{"formula": "Sn3YBr9", "sg": "R-3", "xc": "a learned potential, harmonic, on a structure that the potential relaxed and DFT didn't", "frequency of the softest zone-centre optic mode with a machine-learning interatomic potential (negative when imaginary) [cm⁻¹]": 15, "maximum phonon frequency at Γ from a machine-learned interatomic potential (no NAC) [cm⁻¹]": 204, "lowest cell-doubling zone-boundary phonon frequency (MLIP, imaginary modes shown as negative) [cm⁻¹]": -14, "most negative phonon frequency (MLIP, 0 if no imaginary modes) [cm⁻¹]": -14, "highest phonon wavenumber calculated with a machine-learning force field [cm⁻¹]": 236}
{"formula": "Sr2ClF3", "sg": "Pn-3m", "xc": "vdW-DF-C09", "ΔH_f [eV per atom]": -3.67}
{"formula": "Ba2CaWO6", "sg": "Fm-3m", "xc": "DD-r2SCANH with spin-orbit coupling", "calculated band gap E_g [eV]": 5.20, "experiment": "Ba2CaWO6 (I4/m): optical gap 3.6 eV (at room temperature, from the onset of optical absorption)"}
{"formula": "PdAgRb3O4", "sg": "Cmcm", "xc": "r2SCAN", "highest zone-centre vibrational wavenumber excluding the longitudinal-optical (LO) shift [cm⁻¹]": 586, "wavenumber of the most intense infrared absorption band [cm⁻¹]": 471, "ratio of strongest-line to total infrared intensity (I_max/I_tot) [%]": 47, "integrated molar absorption coefficient of the strongest IR line [km/mol per formula unit]": 1377, "volume-normalised total infrared band strength [km/mol per Å³]": 16.75}
{"formula": "zinc-blende AlP", "sg": "F-43m", "xc": "GLLB-SC", "direction-averaged hole mass m_h (harmonic mean) [mₑ]": 0.392}
{"formula": "orthorhombic FeLuO3", "sg": "Pnma", "case": "compare: mixture", "xc": "PBEsol", "V_PBEsol [Å3/atom]": 10.66, "formation energy calculated with the PBEsol functional [eV per atom]": -2.443, "maximum atomic moment m_max at the PBEsol level [Bohr magnetons]": 3.42, "experiment": "volume 10.94 Å³/atom (diffraction)"}
{"formula": "MgTeO3", "sg": "P6_3mc", "xc": "HSE06", "calculated band gap E_g [eV]": 5.68}
{"formula": "AlTa2Ti", "sg": "P4/mmm", "xc": "r2SCAN", "frequency of the lowest Γ-point optical mode (negative values denote imaginary frequencies) [cm⁻¹]": 112.7}